Calculated properties

Q: What does GGA-PBE give for 3C-SiC [F-43m] (+2% biaxial strain in the (110) plane)?
A: The harmonic mean of the directional hole effective masses is 0.489 m_e, the strain energy per atom is 12.96 meV per atom and the half-trace of the in-plane stress tensor (compression negative) is 10.20 GPa.
When unstrained SiC (3C, F-43m) is measured, the hole mass is 0.45 m_e.

Task: estimate the GGA-PBEsol result for Cu2InGaO4 [P-3m1] (remark: doubtful).
Answer: harmonic mean of the directional hole effective masses 2.886 m_e

Task: estimate the GGA-PBEsol result for Mg2ZnCd5O8 [Cm].
Answer: harmonic mean of the directional hole effective masses 0.426 m_e and ΔE_mix vs. Cmc21 MgZn3O4 and Cmc21 MgCd3O4 5.556 meV per atom

Task: estimate the PBE+D3(BJ) result for zinc-blende GaP (ε_biax = +2.4% in the (001) plane).
Answer: harmonic mean of the directional hole effective masses 0.186 m_e, strain energy per atom 9.717 meV per atom and half-trace of the in-plane stress tensor (compression negative) 3.064 GPa
As measured, unstrained GaP (F-43m) has a hole mass of 0.5 m_e (mean value).

Task: estimate the PBEsol+SOC result for GeSi3 [P3m1] (remark: doubtful: the gap is so narrow that the bands may be inverted).
Answer: harmonic mean of the directional hole effective masses 0.204 m_e

Q: What does GGA-PBE give for lime (CaO)?
A: The harmonic mean of the directional hole effective masses is 0.859 m_e, the G_Hill is 74.47 GPa, the VRH Young's modulus is 181.1 GPa, the C11 is 203.0 GPa and the C12 is 57.65 GPa.
In experiments on it, the shear modulus is 74 GPa (single crystal, 273 K), the Young's modulus is 181 GPa (polycrystal, 273 K), the C11 is 226.2 GPa (B1, single crystal, 295 K) and the C12 is 59 GPa (NaCl type, single crystal, 298 K).

Task: estimate the PBEsol+D3 result for rock-salt CaSe (at p = 1 GPa).
Answer: harmonic mean of the directional hole effective masses 0.363 m_e

Q: What does GGA-PBEsol give for chalcopyrite CuGaTe2 [I-42d]?
A: The harmonic mean of the directional hole effective masses is 0.115 m_e, the G_Hill is 26.58 GPa, the VRH Young's modulus is 68.88 GPa, the C11 is 79.38 GPa and the C12 is 45.02 GPa.
Measurements on it find a Young's modulus of 60.4 GPa (chalcopyrite, ultrasound). Measurements on CuGaTe2 (I-42d) find a hole mass of 0.65 m_e (powder, doped, 300 K, density-of-states mass from measured Seebeck and Hall data).

Q: What does LAK give for ordered In0.75Ga0.25P [R3m] (ε_biax = -0.8% in the (0001) plane)?
A: The harmonic mean of the directional hole effective masses is 0.252 m_e.

Task: estimate the GGA-PBEsol result for Pb2HfSnO6 [P4/mmm] (remark: doubtful).
Answer: harmonic mean of the directional hole effective masses 0.511 m_e

Task: estimate the r²SCAN result for PbSi5N8 [Pm] (remark: doubtful).
Answer: harmonic mean of the directional hole effective masses 1.995 m_e

Q: What does r²SCAN give for Mg2ZnO3 [P3m1] (-2.4% (0001) biaxial strain, out-of-plane dimension fixed)?
A: The harmonic mean of the directional hole effective masses is 1.105 m_e, the strain energy per atom is 14.80 meV per atom and the half-trace of the in-plane stress tensor (compression negative) is -8.584 GPa.

Task: estimate the DFT-LDA result for cubic perovskite KTaO3 (at p = 10 GPa) (remark: doubtful).
Answer: harmonic mean of the directional hole effective masses 1.353 m_e

Task: estimate the r²SCAN+rVV10 result for Zn3GeO4 [Cm] (remark: doubtful).
Answer: harmonic mean of the directional hole effective masses 5.092 m_e

Task: estimate the DFT-LDA result for VAsO5 [P-1] (+3% (001) biaxial strain, out-of-plane dimension fixed) (remark: doubtful).
Answer: harmonic mean of the directional hole effective masses 7.518 m_e

Task: estimate the PBE+D3(BJ) result for T2-MgAl2C2 [P-3m1] (ε_biax = +0.8% in the (11-20) plane) (remark: doubtful).
Answer: harmonic mean of the directional hole effective masses 0.629 m_e

Q: What does r²SCAN give for Tl2NaRhF6 [Fm-3m] (remark: doubtful)?
A: The harmonic mean of the directional hole effective masses is 7.223 m_e.

Task: estimate the GGA-PBE result for SnGeO4 [P2/c] (+2% biaxial strain in the (001) plane) (remark: doubtful).
Answer: harmonic mean of the directional hole effective masses 3.158 m_e

Q: What does GGA-PBEsol give for ZnSiN2 [R-3m] (ε_biax = -1.6% in the (0001) plane)?
A: The harmonic mean of the directional hole effective masses is 0.658 m_e, the G_Hill is 138.4 GPa, the VRH Young's modulus is 356.7 GPa, the C11 is 615.6 GPa and the C12 is 153.6 GPa.

Task: estimate the GFN1-xTB (tight binding) result for cubic BP (ε_biax = -2.4% in the (001) plane).
Answer: harmonic mean of the directional hole effective masses 0.237 m_e, strain energy per atom 15.36 meV per atom and half-trace of the in-plane stress tensor (compression negative) -8.876 GPa

Task: estimate the r²SCAN result for Ca4F6BrCl [Pm] (remark: doubtful).
Answer: harmonic mean of the directional hole effective masses 1.488 m_e

Q: What does r²SCAN+D4 give for B2PSb [R3m] (uniaxial [0001] strain of +3%, laterally clamped)?
A: The harmonic mean of the directional hole effective masses is 0.247 m_e, the strain energy per atom is 12.78 meV per atom and the axial stress under uniaxial loading (tensile positive) is 9.104 GPa.

Q: What does PBEsol+D3(BJ) give for Li3Sb [Fm-3m]?
A: The harmonic mean of the directional hole effective masses is 0.274 m_e.

Task: estimate the MS2 result for orthorhombic MgSiN2 [Pna21] (+2% uniaxial strain along [100]).
Answer: harmonic mean of the directional hole effective masses 1.429 m_e

Q: What does SCAN give for HfSiC2 [R3m] (+2.4% (0001) biaxial strain, out-of-plane dimension fixed) (remark: doubtful)?
A: The harmonic mean of the directional hole effective masses is 1.065 m_e.

Q: What does GGA-PBEsol give for LuAgV4O12 [P-1] (remark: doubtful)?
A: The harmonic mean of the directional hole effective masses is 6.849 m_e.

Q: What does GGA-PBE give for AgHgAsS3 [Cc]?
A: The harmonic mean of the directional hole effective masses is 1.147 m_e.

Task: estimate the GGA-PBEsol result for NaSbF6 [Fm-3m] (at p = 1.5 GPa) (remark: doubtful).
Answer: harmonic mean of the directional hole effective masses 4.632 m_e

Task: estimate the r²SCAN result for KLaZr2O6 [Pmm2] (remark: doubtful).
Answer: harmonic mean of the directional hole effective masses 2.087 m_e

Task: estimate the DFT-LDA result for SrCa2F6 [I4/mmm] (+2% (001) biaxial strain, out-of-plane dimension fixed).
Answer: harmonic mean of the directional hole effective masses 1.892 m_e, strain energy per atom 7.521 meV per atom and half-trace of the in-plane stress tensor (compression negative) 4.292 GPa

Q: What does GGA-PBEsol give for Cd6Se5Te [R3] (+1% axial strain in the [0001] direction)?
A: The harmonic mean of the directional hole effective masses is 0.152 m_e, the strain energy per atom is 0.501 meV per atom and the axial stress under uniaxial loading (tensile positive) is 0.603 GPa.

Q: What does r²SCAN give for ideal β-cristobalite GeO2 [Fd-3m] (remark: doubtful)?
A: The harmonic mean of the directional hole effective masses is 1.954 m_e.